Simulation summary

Experiment gives unstrained Zn (P63/mmc) a volume of 15.21 Å³/atom (diffraction).
Q: What does r²SCAN give for hcp Zn (P63/mmc) (+4.5% biaxial strain in the (11-20) plane)?
A: The volume is 15.7 Å³ per atom.

Q: What does r2SCAN+rVV10, harmonic give for La₃Au₃Sb₄ (I4̄3d, no. 220)?
A: The top of the phonon spectrum by r2SCAN is 156 cm⁻¹, the most imaginary phonon (negative, or 0 if there is none) by r2SCAN is 0 cm⁻¹, the lowest optical phonon at Γ (negative if imaginary) by r2SCAN is 51 cm⁻¹, the mean frequency of Sb's vibrations by r2SCAN is 115 cm⁻¹, the root-mean-square displacement of Sb along one axis at 0 K by r2SCAN is 0.0367 Å and the mean force constant of Sb by r2SCAN is 101 N/m.

Q: What does GGA-PBE give for CuAl (P4/mmm, no. 123)?
A: The resistivity times mean free path, ρλ (in the basal plane) is 9.222 10⁻¹⁶ Ω m² and the resistivity times mean free path, ρλ (along c) is 6.457 10⁻¹⁶ Ω m².

Q: What does r²SCAN give for LaRuPtSi₂ (I4̄m2, no. 119)?
A: The net magnetic moment is 0.00 μB per atom.

Task: estimate the HSE result for CoF₄ (I4₁md, no. 109).
Answer: largest atomic moment 0.79 μB, magnetisation 0.00 T and lead of parallel spins over the best other order 0.0 meV per magnetic atom

Task: estimate the r²SCAN result for RuP₂ (Immm, no. 71).
Answer: density of states within about 0.4 eV of the Fermi level 0.292 states/eV per atom, Drude plasma energy (mean over directions) 4.989 eV and resistivity times mean free path, ρλ (mean over directions) 14.62 10⁻¹⁶ Ω m²

Q: What does PBEsol give for Si: silicon with 2 Si added, in charge state +2, structure e00ec6?
A: The energy from the start is -0.53 eV.

Q: What does GGA-PBEsol give for Zr₄In₂BO (P3̄m1, no. 164)?
A: The volume is 18.2 Å³ per atom.

Task: estimate the GGA-PBEsol result for YScTa₂O₈ (P2, no. 3) (remark: doubtful).
Answer: mean electron effective mass 1.75 electron masses

Task: estimate the r2SCAN+rVV10 result for BaGaGe (P6₃/mmc, no. 194).
Answer: formation energy -0.66 eV per atom

In the lab, V2AlC (P63/mmc) at ambient pressure shows a resistivity of 25 μΩ cm (300 K) and a resistivity of 26 μΩ cm (295 K).
Q: What does GGA-PBEsol give for V2AlC MAX phase (P63/mmc) (at 12 GPa)?
A: The resistivity from phonons at 300 K (in the basal plane) is 10.18 μΩ cm, the resistivity from phonons at 300 K (along c) is 50.08 μΩ cm, the electron-phonon coupling constant λ is 0.272 and the electrons' mean free path at 300 K is 9.001 nm.

Task: estimate the r²SCAN result for LiMgMn₃N₃ (P2₁/m, no. 11).
Answer: largest atomic moment 3.38 μB, magnetisation 0.00 T and size of the spin polarisation at Fermi level 0.0 %

Task: estimate the r²SCAN result for Na2CdSnO4 (P2/m).
Answer: density 5.67 g/cm³, energy above competing phases 28 meV/atom and cohesive energy 3.96 eV/atom

Task: estimate the r2SCAN+rVV10 result for Li5NBr2 (P4/mmm).
Answer: net magnetic moment 0.00 μB per atom

Task: estimate the r2SCAN+SOC result for a (1 1 0)-oriented surface of ordered Sc₀.₅In₀.₅N (P4/mmm, no. 123) (6.9 Å thick film).
Answer: surface electron affinity 3.87 eV

Q: What does DD-r2SCANH with spin-orbit coupling give for La₂SF₄ (R3̄m, no. 166)?
A: The calculated band gap is 5.90 eV.

Q: What does r²SCAN give for BaTaAsO5 (Pnma)?
A: The volume is 15.7 Å³ per atom.

Q: What does r²SCAN give for BaPb₂O₃ (R3̄m, no. 166)?
A: The mean electron effective mass is 0.41 electron masses.

In experiments on RbGeBr3 (Pna21), the volume is 34.80 Å³/atom (diffraction).
Q: What does r2SCAN+rVV10 give for RbGeBr3 (Cc)?
A: The volume is 33.9 Å³ per atom.

Q: What does r²SCAN give for Cu2Ni3O5 (R-3m)?
A: The density is 6.99 g/cm³, the energy above competing phases is 75 meV/atom, the cohesive energy is 4.53 eV/atom and the states at Fermi level is 0.18 per eV per atom.

In the lab, CeO2 (Fm-3m) at ambient pressure shows a volume of 13.18 Å³/atom (298 K, diffraction).
Task: estimate the LDA result for ceria (CeO2) (Fm-3m) (at 4 GPa).
Answer: volume 12.6 Å³ per atom

Task: estimate the GGA-PBEsol result for B₂PSb (P4̄m2, no. 115) (pressurized to 4 GPa).
Answer: mean electron effective mass 0.30 electron masses

Q: What does r2SCAN+rVV10 give for NaRaF₃ (Pm3̄m, no. 221) (remark: without LO-TO splitting)?
A: The highest zone-center phonon frequency is 469 cm⁻¹.

Task: estimate the SevenNet-0 (machine-learned potential) result for RuCoNiAl3 (P4mm).
Answer: shear modulus (Hill average) 58.51 GPa, Young's modulus (Hill average) 160.0 GPa, elastic constant C11 251.5 GPa, elastic constant C12 180.3 GPa, elastic constant C13 176.1 GPa and elastic constant C33 246.5 GPa